r2SCAN meta-GGA gives CuIrZr2 (space group P21/m, No. 11) a density of states at the Fermi level with spin-orbit coupling of 0.47 per eV per atom and a cohesive energy E_c including the spin-orbit interaction of 6.00 eV/atom.
r²SCAN+rVV10 predicts that Cu2GeTe3 (space group Imm2, No. 44) has a Cu-projected mean phonon frequency of 135 1/cm, a Ge-projected mean phonon frequency of 166 1/cm and a Te-projected mean phonon frequency of 116 1/cm.
r2SCAN meta-GGA gives NbRhBa2O6 (space group Fm-3m, No. 225) a phonon free energy F_ph(50 K) of 59 meV/atom, a phonon free energy F_ph(100 K) of 58 meV/atom, a phonon free energy F_ph(200 K) of 47 meV/atom, a phonon free energy F_ph(298 K) of 29 meV/atom, a phonon free energy F_ph(600 K) of -64 meV/atom and a phonon free energy F_ph(1000 K) of -245 meV/atom.
r2SCAN meta-GGA predicts that UCo2Ag2S6 (space group C2/m, No. 12) has an Ag 4d partial density of states at the Fermi level per eV per Ag atom of 0.018, a Co 3d partial density of states at the Fermi level per eV per Co atom of 0.33, a U 6d partial density of states at the Fermi level per eV per U atom of 0.039, a U 5f partial density of states at the Fermi level per eV per U atom of 0.41 and a S 3p partial density of states at the Fermi level per eV per S atom of 0.089.
vdW-DF-cx predicts that V_Sn (q = 0) (site 1 of 6) in Sn3Ge2 (space group Cm, No. 8) (Ge-rich limit, 30-atom supercell) (remark: doubtful: it includes the strain energy of another functional's geometry) has an E_f of 1.19 eV.
MEAM (force field) gives Ti4Co (space group I4/m) (remark: doubtful: it relaxed to a cell whose proportions differ from the given one's by over 8%; without LO-TO splitting) a top zone-centre optical mode of 322 1/cm.
HSE06 hybrid DFT predicts that the (11-20) surface of LiBaAlF6 (space group P312) (10.3 Å film) has a calculated E_g^dir of 8.033 eV.
r²SCAN + spin-orbit coupling gives holes in TaSb2 (space group C2/m, No. 12) (remark: The undoped crystal's own electrons and holes change the coefficient by 10 μV/K or more up to 10²⁰ per cm³ at 300 K, up to 10²¹ at 600 K and up to 10²¹ at 900 K, and the second set's often at heavier doping and lower temperature too. Those values, of which some even have their sign reversed, hang on the overlap, and on giving electrons and holes the same relaxation time. HSE06 gives these bands no gap) a (S²σ/τ)_max at room temperature of 1.5 ×10¹⁰ W/(m K² s), a (S²σ/τ)_max at T = 600 K of 5.9 ×10¹⁰ W/(m K² s) and a (S²σ/τ)_max at T = 900 K of 9.5 ×10¹⁰ W/(m K² s).
RPBE gives α-Zn2BaAs2 (space group Pnma, No. 62) a calculated E_gap of 0.42 eV. As measured, Zn2BaAs2 (tetragonal ThCr2Si2-type (beta), I4/mmm) has a band gap of 0.23 eV (ceramic, four-probe dc conductivity).
r2SCAN meta-GGA predicts that ScNi (space group Cmcm) has a plasma energy ħω_p of 4.58 eV, a r.m.s. Fermi speed of 4.25 ×10⁵ m/s, a ρλ of 10.5 ×10⁻¹⁶ Ω m², a lowest plasma frequency ω_p of 3.09 eV, a largest principal value of ω_p of 5.72 eV and a best-axis ρλ of 7.19 ×10⁻¹⁶ Ω m².
r2SCAN meta-GGA gives AlAsO4 (space group Cmmm, No. 65) a softest optical mode frequency at q = 0 (negative if unstable) of 182.7 1/cm, a lattice thermal conductivity at room temperature, averaged over x, y and z of 52.33 W m⁻¹ K⁻¹ and a directionally averaged lattice thermal conductivity at room temperature without isotope scattering of 52.43 W m⁻¹ K⁻¹.
r²SCAN+rVV10 gives Sn0.64Mg0.29Ga0.07O1.675 glass (remark: a learned potential made the glass) a minimum thermal conductivity κ_min at room temperature from the Cahill model of 1.0 W m⁻¹ K⁻¹, a high-temperature amorphous limit of thermal conductivity (Cahill–Pohl) of 1.2 W m⁻¹ K⁻¹, a speed of sound (longitudinal) of 5.56 km/s and a transverse acoustic velocity of 2.94 km/s.
r2SCAN meta-GGA gives PtRhSi (space group F-43m, No. 216) a N(E_F) of 0.31 per eV per atom.
r²SCAN+U predicts that UKCl6 (space group C2, No. 5) has an electron DOS mass m_de of 10 m₀, an effective conduction band density of states (300 K) of 8.3e+20 per cm³, a spacing of the two lowest conduction bands in the spin channel of the CBM of 0.00 eV, a separation between the spin-up and spin-down conduction band minima of 0.44 eV, a hole DOS effective mass of 25 m₀ and a VB effective density of states at room temperature of 3.1e+21 per cm³.
r2SCAN meta-GGA predicts that InSc6YN8 (space group C2/m, No. 12) (+3% (001) biaxial strain) has a volume of 12.6 Å3/atom.
r²SCAN+rVV10 predicts that CsLiYI5 (space group C2/c) has an EFG V_zz (Cs) of 6.03 ×10²¹ V/m², a Cs quadrupolar asymmetry parameter η_Q of 0.61, a Cs quadrupolar coupling constant C_Q (absolute value) of 0.500 MHz, a max. NQR freq. (Cs) of 0.103 MHz, an EFG V_zz (Li) of -0.028 ×10²¹ V/m² and a Li quadrupolar asymmetry parameter η_Q of 0.39.
r2SCAN meta-GGA gives the BiCaO3 (10-17) surface (space group R3, No. 146) (top layer CaO, then O, from the bulk band edges) a surface electron affinity χ of 4.41 eV.
r2SCAN meta-GGA predicts that Au2AgMg (space group Fm-3m, No. 225) has a volume of 17.5 Å3/atom.
r²SCAN+rVV10 predicts that CoSrSb2 (space group P21/m, No. 11) has a Co quadrupolar coupling constant C_Q (absolute value) of 18.5 MHz and a max. NQR freq. (Co) of 3.89 MHz.
HISS gives Ge6SiC (space group R3m, No. 160) a calculated E_gap of 0.00 eV.
HSE06 hybrid DFT gives Y6SiTe5 (space group C2/m) a calculated E_g (with SOC) of 0.00 eV.
r2SCAN meta-GGA gives MoRh3 on AlN(000-1) an interfacial energy of 2.38 J/m^2.
RPBE gives W2N3 (space group Cm) an adsorption energy of atomic hydrogen at the GGA-RPBE level of -1.03 eV.
mBJ predicts that SnGe2SiO8 (space group Cmmm, No. 65) has a calculated E_gap of 3.62 eV.
PET-OMat-S (machine-learned potential) gives Cs4SeTe (space group R-3m, No. 166) a formation energy per atom of -1.06 eV/atom.
r2SCAN meta-GGA predicts that SrZnTi2O6 (space group C2/c) has an electron effective mass at 16° from [10−1] of 2.0 m₀ and an electron effective mass at 7° from [101] of 6.0 m₀.
HSE06 + spin-orbit coupling predicts that holes in NaBaBi (space group P-62m) has a peak τ-scaled power factor σS²/τ at room temperature under the constraint abs(S) ≥ 100 μV K⁻¹ of 2.7 ×10¹⁰ W/(m K² s).
r²SCAN+U gives Cr2Ca2O7 (space group C2/m, No. 12) a maximum phonon wavenumber of 922 1/cm, an ω_LO,max at Γ of 918 1/cm, a phonon band centre of 358 1/cm, a Debye temperature from the mean phonon frequency of 687 K, a maximum phonon gap of 35 1/cm and a phonon zero-point energy E_ZP of 66.6 meV/atom.
r²SCAN+rVV10 shifted to the HSE06 gap gives Cs2Pb2Te2Se (space group C2/m) a principal index of refraction at λ = 589 nm with vibration direction 45° from c of 2.80, a 589 nm refractive index along an indicatrix axis inclined at 13° to a of 3.03 and a refractive index n_b at 589 nm of 4.18.
r2SCAN meta-GGA gives Li2Ag2MgF6 (space group C2/m) an EFG V_zz (Li) of 0.024 ×10²¹ V/m², a Li quadrupolar asymmetry parameter η_Q of 0.56, a Li quadrupolar coupling constant C_Q (absolute value) of 0.023 MHz, a max. NQR freq. (Li) of 0.012 MHz, an EFG V_zz (Ag) of -6.59 ×10²¹ V/m² and an Ag quadrupolar asymmetry parameter η_Q of 0.65.
r²SCAN with HSE06 band edges gives Cl_O in SnTiO4 (space group I41md, No. 109) (site 8b, x/a = 0, y/b = 0.2, z/c = 0.24) (remark: further charges may be stable) a ZPL energy for hole capture by the 0 charge state of 3.24 eV, a lattice relaxation energy for hole capture by the 0 charge state of 0.78 eV, an avg. phonon energy (h⁺ capture at q = 0) of 74 meV, a lower bound on the HR factor for hole capture at charge 0 of 10.5, a classical activation energy for non-radiative capture of a hole by the defect with charge 0 of 1.95 eV and a PL band maximum ħω_max for radiative capture of a VBM hole in charge state 0 of 2.46 eV.
r²SCAN + spin-orbit coupling predicts that holes in Sr4Al6O12(SO4) (space group I-43m) has a (S²σ/τ)_max at room temperature of 5.3 ×10¹⁰ W/(m K² s), a (S²σ/τ)_max at T = 600 K of 11 ×10¹⁰ W/(m K² s) and a (S²σ/τ)_max at T = 900 K of 14 ×10¹⁰ W/(m K² s).